At the r2SCAN meta-GGA level, La2Rh2Cu (space group Immm) shows a bulk modulus of 94 GPa.
At the DFT-LDA level, CsSc(SeO3)2 (space group #62) shows an enthalpy of formation of -2.02 eV atom⁻¹.
According to r²SCAN+rVV10 and r²SCAN, ordered W0.75Mo0.25Se1.5S0.5 (space group #156) has a maximum e_33 over all directions of 0.04 C m⁻², a max. longitudinal piezo coefficient d of 0.3 pC/N, a max. piezo charge constant d (shear mode) of 0.5 pC/N, a hydrostatic piezoelectric strain coefficient (magnitude) of 0.0 pC/N, a largest longitudinal piezoelectric voltage constant of 2.0 mV m/N and a max. thickness-mode k² of 0.0 %.
At the r2SCAN meta-GGA level, Ti3PdC (space group #74) shows a volume of 14.2 Å3/atom.
At the r²SCAN and r²SCAN+rVV10 level, MgZnTe2 (space group Pmc21) shows a n_a of 2.494, a n (E ∥ b) of 2.460 and a n_c of 2.498.
According to PET-MAD-S 1.6 (machine-learned potential), ordered Mg0.2Zn0.8Se0.6Te0.4 (space group #160) has a lowest zone-center optical phonon frequency (negative if imaginary) of 30.53 1/cm, a κ_l,avg (300 K) of 11.00 W/(m·K), a lattice thermal conductivity perpendicular to the c axis at 300 K of 12.61 W/(m·K) and an average lattice thermal conductivity of the isotopically pure crystal at 300 K of 11.50 W/(m·K).
According to DSH, triclinic CaGe2O5 has a calculated largest E_g near the Fermi energy of 6.291 eV and a calculated energy of the lowest unoccupied state relative to the highest occupied state of 6.291 eV.
At the HSE06+D3(BJ) level, C30H10F6N2O4S2 (space group #14) (at 4 GPa) (remark: doubtful: the cell isn't fully relaxed) shows a calculated electronic band gap of 1.31 eV.
At the r2SCAN meta-GGA level, beta-RuP4 (space group P-1) (at 600 K) shows a Λ_median of heat-carrying phonons of 55 nm, a median group velocity v_g of the heat carriers of 4.3 km/s and a κ-weighted median phonon relaxation time of 11 ps.
According to rVV10, L12 TiPd3 (space group Pm-3m) has a density of states within about 0.2 eV of the Fermi energy of 0.725 states/eV per atom and an average Fermi velocity of 1.840 10⁵ m/s.
According to DFT-LDA, Co4InNi (space group P-6m2) has an elastic stiffness coefficient c13 of 129.0 GPa, an elastic stiffness coefficient c33 of 335.6 GPa, an elastic stiffness coefficient c44 of 87.69 GPa, a largest atomic spin magnetic moment of 1.715 μB, a MAE per atom (> 0 for easy axis) of 0.029 meV/atom and a magnetocrystalline anisotropy energy density (positive for an easy axis) of 0.391 MJ/m³.
According to r²SCAN+rVV10, C9H8BrNO2 (space group #2) has a G of 5.4 GPa, a modulus of elasticity of 14.3 GPa, a Poisson's ratio ν of 0.34, a crystal density of 1.91 g cm⁻³, a bulk modulus under hydrostatic loading of 12.9 GPa and a universal anisotropy factor A_U of 8.1.
At the r²SCAN+U level, MnHfTaO6 (space group #102) shows a largest magnetic moment from the spin density integrated over an atomic sphere of 3.41 μB and an energy by which the best altermagnetic configuration is favored over the best non-altermagnetic one of -10 meV per magnetic atom.
According to r2SCAN meta-GGA, Sr2Pt3ZnAs4 (space group P-4m2) has an electric field gradient V_zz at Sr of -1.22 ×10²¹ V/m², a η_Q(Sr) of 0.14, a Sr quadrupolar coupling magnitude of 8.97 MHz, a highest ν_NQR(Sr) of 1.49 MHz, an electric field gradient V_zz at Zn of -0.80 ×10²¹ V/m² and a η_Q(Zn) of 0.00.
According to r2SCAN meta-GGA, CaCuSb (space group #187) has a Re(ε) at 633 nm of 22 and an ε_2 at 633 nm of 16.
According to r²SCAN+rVV10, RbPa2Br11 (space group I4/mcm) has a closest Pa–Br contact distance of 2.62 Å and a closest Rb–Br contact distance of 3.58 Å.
According to r2SCAN meta-GGA, Sc11Co4Ga9 (space group Cmmm) has a closest Sc–Co contact distance of 2.51 Å, a closest Co–Ga contact distance of 2.63 Å and a closest Sc–Ga contact distance of 2.83 Å.
According to r²SCAN with HSE06 band edges, Mo on As's site in Ag2VO2(AsO4) (space group P-1) has a (+/0) CTL above the VBM of 2.32 eV and a (+/0) CTL below the CBM of 0.59 eV.
According to r²SCAN+rVV10, TeO2 (tellurium(IV) oxide) (space group #60) has a volume of 16.8 Å3/atom. Measurements on TeO2 (P41212) find a volume of 14.70 Å³/atom (diffraction).
According to HSE06 hybrid DFT, CdB2SiO6 (space group #148) has a volume of 9.1 Å3/atom.
According to r2SCAN meta-GGA, Co2AuAl3 (space group #123) has an enthalpy of formation of -0.44 eV atom⁻¹.
At the HSE06 hybrid DFT level, a substitutional Si impurity at the Hf site complexed with a Zr-site vacancy (Si(Hf)–V(Zr)) in ordered Hf0.5Zr0.5O2 (space group #7) (an ordered alloy) (remark: Si_Hf–v_Zr(-4) may not be converged; Si_Hf–v_Zr can rearrange into a lower defect; v_Zr can rearrange into a lower defect) shows an E_b (> 0 is attractive) for E_F = E_v + E_g/2 of 1.77 eV.
At the r2SCAN meta-GGA level, Ba2CrOsO6 (space group #186) shows a largest site-resolved magnetic moment of 2.19 μB and a J_s of 0.00 T.
According to PET-MAD-S 1.6+D3(BJ) (machine-learned potential), BeNbOsGa (space group #216) has a lowest zone-center optical phonon frequency (negative if imaginary) of 162.3 1/cm.
According to N12-SX, AgCuIn2Te4(100) (space group #121) (15.8 Å film) has a calculated smallest valence-to-conduction band gap at the same k-point of 0.866 eV.
At the r²SCAN+rVV10 level, CaGeBi (space group Cmcm) shows an average atomic basin volume of calcium from Bader analysis of 15.2 Å3, an average atomic basin volume of germanium from Bader analysis of 29.4 Å3 and an average atomic basin volume of bismuth from Bader analysis of 36.0 Å3.
At the r²SCAN+U level, Li2Co3MnO8 (space group #12) shows an electron effective mass m_e* at 18° from the (001) normal of 4.8 m_0 and an electron effective mass along b of 9.1 m_0.
At the r2SCAN meta-GGA level, HfTaSi (space group #129) shows a volume of 17.7 Å3/atom.
At the r2SCAN meta-GGA level, RaTa2O6 (space group #55) shows a m_h* along c of 1.0 m_0, a hole eff. mass (b direction) of 4.3 m_0 and an a-axis hole effective mass of 7.8 m_0.
According to HSE06 hybrid DFT, SrRuTaO6 (space group P312) has a calculated smallest direct band-gap energy E_g,dir of 2.91 eV.
According to r²SCAN+rVV10, Cd2I3 (space group #164) has a G of 9 GPa and a modulus of elasticity of 23 GPa.
At the r²SCAN+rVV10 level, K2HgGeBr6 (space group #146) shows a volume of 31.8 Å3/atom.